crystal & space group & system & functional & remark & result & measured \\
\hline
PtGeO3 & C2/c & - & r2SCAN & - & net spin moment 0.0 μB per atom & - \\
HfZr₅P₆ & C2/m, No. 12 & - & r2SCAN & - & DOS at the Fermi level 0.44 per eV per atom & - \\
Cr2(SO4)3 & R-3 & - & LAK & - & E_f -1.8 eV/atom & formation enthalpy = -3025 kJ/mol, or -1.8442 eV/atom (298 K) \\
CaCu5P2 & Immm & - & r2SCAN & metallic, and in good metals electrons carry most of the heat & B/G 2.24; v_l 5.44 km s⁻¹; shear sound velocity 2.88 km s⁻¹; average sound speed v_avg 3.22 km s⁻¹; T_D 395 K; glass limit of κ_lat 1.1 W m⁻¹ K⁻¹ & - \\
TiRu₂Al₃ & Pm, No. 6 & - & PET-MAD-S 1.6 (machine-learned potential) & without LO-TO splitting & highest Γ-point phonon frequency 429 cm^-1 & - \\
Ca2CdP2 & P3m1 & - & PBEsol & - & theoretical min. direct gap 0.824 eV & Ca2CdP2 (Cmc21): optical gap = 1.98 eV (at an unstated temperature, by optical measurements) \\
patrónite (vanadium tetrasulfide) & - & - & r2SCAN+rVV10 & - & V phonon band center 286 cm^-1; S phonon band center 266 cm^-1 & - \\
Y8C3OSe4 & R-3m & - & r2SCAN & - & electron–phonon mass-enhancement parameter λ 0.32; share of the total EPC constant due to the three lowest-frequency phonon branches 7 %; critical temperature for superconductivity 0.00 K; anisotropic superconducting transition temperature 0.00 K; γ (with electron-phonon mass enhancement) 13 mJ/(K² mol of formula units); electronic density of states N(E_F) for both spin directions 0.26 per eV per atom & - \\
Zn2SiO4-III & Pnma & at 300 K & r2SCAN & - & cubic anharmonic force as a percentage of the harmonic force at classical thermal displacements 15; 4ph percentage of the scattering rate of heat-carrying modes 9; percentage of lattice thermal conductivity from wave-like tunnelling 2 & - \\
HfTiNi2Sn2 & Pm & - & r2SCAN shifted to the HSE06 gap & - & theoretical onset–gap separation (E_onset − E_gap) 0.80 eV; direct absorption edge (α = 10 μm⁻¹) 1.45 eV; α_direct at λ = 589 nm 53 per μm; maximum theoretical PV efficiency for a 0.5-micrometer-thick absorber (direct absorption only) 9.0 % & - \\
cubic HfRu(110)/cubic ScF₃(110) & - & - & r2SCAN+rVV10 & - & minimum interfacial distance 2.02 angstrom; dipole potential step across the interface -1.99 eV & - \\
yttrium sesquichloride & C2/m, No. 12 & hole transport & r2SCAN + SOC & The undoped crystal's own electrons and holes change the coefficient by 10 μV/K or more up to 10¹⁸ per cm³ at 600 K and up to 10²⁰ at 900 K, and the second set's often at heavier doping and lower temperature too. Those values, of which some even have their sign reversed, hang on the gap, and on giving electrons and holes the same relaxation time. r2SCAN usually makes a gap too narrow. HSE06 gives these bands a gap of 1.22 eV & S (600 K, doping 1e+18 cm⁻³) 564 uV/K; S (600 K, doping 1e+19 cm⁻³) 548 uV/K; S (600 K, doping 1e+20 cm⁻³) 352 uV/K; S (600 K, doping 1e+21 cm⁻³) 148 uV/K & - \\
C4H8CdF4MoN2O4 & P3221 & - & r2SCAN+rVV10 & - & modulus of rigidity 11.9 GPa; elastic modulus 31.0 GPa; Poisson coefficient 0.30; D_calc 2.88 g/cm³; B 22.3 GPa; universal anisotropy index A^U 0.86 & - \\
Ba₂RhTeO₆ & R3̄m, No. 166 & hole transport & HSE06 + SOC & - & S (600 K, doping 1e+18 cm⁻³) 519 uV/K; S (600 K, doping 1e+19 cm⁻³) 322 uV/K; S (600 K, doping 1e+20 cm⁻³) 132 uV/K; S (600 K, doping 1e+21 cm⁻³) 63 uV/K & - \\
LiNi2Sn & Fm-3m & - & r2SCAN & - & ħω_p 6.5 eV; Fermi velocity v_F (rms) 0.61 ×10⁶ m/s; ħω_ln 8.0 meV; coupling-weighted RMS phonon energy 16 meV; λ⟨ω²⟩ 90 meV²; phonon energy at which the cumulative electron-phonon coupling λ(ω) reaches half its total 9.6 meV & - \\
CaCl4 & P-1 & on the lattice of SrCl4 & r2SCAN & without LO-TO splitting & highest Γ-point phonon frequency 378 cm^-1 & - \\
PdAu₂Bi & F4̄3m, No. 216 & - & r2SCAN & - & DOS at the Fermi level 0.24 per eV per atom & - \\
YCuSnTe2Se & Cmcm & - & r2SCAN+rVV10 & - & m_e* 0.50 m_0 & - \\
Ca₂FePdO₆ & C2/m, No. 12 & - & r2SCAN+U & - & average Bader volume of Ca 11.4 Å3; average Bader volume of Fe 6.9 Å3; average Bader volume of Pd 10.6 Å3; average Bader volume of O 12.0 Å3 & - \\
VRu₈ & I4/mmm, No. 139 & - & HSE06 & - & theoretical bandgap 0.0 eV & - \\
rankinite (tricalcium disilicate) & - & hole transport & r2SCAN + SOC & - & S (900 K, doping 1e+18 cm⁻³) 776 uV/K; S (900 K, doping 1e+19 cm⁻³) 577 uV/K; S (900 K, doping 1e+20 cm⁻³) 379 uV/K; S (900 K, doping 1e+21 cm⁻³) 185 uV/K & - \\
ordered LiI₀.₂₅Br₀.₂₅Cl₀.₅ & Pmn2₁, No. 31 & - & r2SCAN+rVV10 & - & hull distance 24 meV/atom; atomisation energy per atom 3.32 eV/atom; D_calc 2.66 g/cm³; energy of formation including the spin-orbit interaction -1.809 eV/atom & - \\
Fr₄Ag₃F₁₀ & I4/mmm, No. 139 & - & r2SCAN & - & total m_s (with SOC) 1.24 μB per formula unit & - \\
GaOF & P21/c & - & r2SCAN & - & hull distance 40 meV/atom; atomisation energy per atom 4.60 eV/atom; D_calc 4.93 g/cm³ & - \\
CaYSe2 & P4/mmm & - & rev-vdW-DF2 & - & DOS within ~0.4 eV of E_F 0.313 states/eV per atom & - \\
CaCu₂F₈ & I422, No. 97 & - & r2SCAN & - & Raman shift of the strongest line 580 cm^-1; area percentage of the strongest Raman peak 48; Raman efficiency of the strongest peak 450 ×10⁻⁹ per cm per sr; spectrally integrated Raman efficiency (all bands) 930 ×10⁻⁹ per cm per sr; mean optical dielectric constant 2.64 & - \\
alpha-quartz SiO2 & P3221 & Mg on Si's site & HSE06 & the host may rearrange around Mg_Si(0) & net spin moment at charge 0 0 μ_B & - \\
HfTiCuZn & F4̄3m, No. 216 & - & r2SCAN & - & largest local spin moment inside an integration sphere 0.97 μ_B & - \\
rubidium peroxide & Immm, No. 71 & - & r2SCAN & - & B/G 2.70; v_l 3.41 km s⁻¹; shear sound velocity 1.70 km s⁻¹; average sound speed v_avg 1.90 km s⁻¹; T_D 202 K; glass limit of κ_lat 0.48 W m⁻¹ K⁻¹ & - \\
Ra₂SiPo₂S₂ & P2₁/m, No. 11 & - & r2SCAN+rVV10 & - & volume 34 A^3/atom & - \\
ordered Ba₀.₅Sr₀.₅Au & Amm2, No. 38 & - & r2SCAN & - & bulk elastic modulus 38 GPa & - \\
La2PtZn3 & Pmm2 & - & r2SCAN & - & second-order elastic constant C11 78.9 GPa; second-order elastic constant C12 47.2 GPa; second-order elastic constant C13 54.3 GPa; second-order elastic constant C22 121 GPa; second-order elastic constant C23 63.0 GPa; second-order elastic constant C33 123 GPa & - \\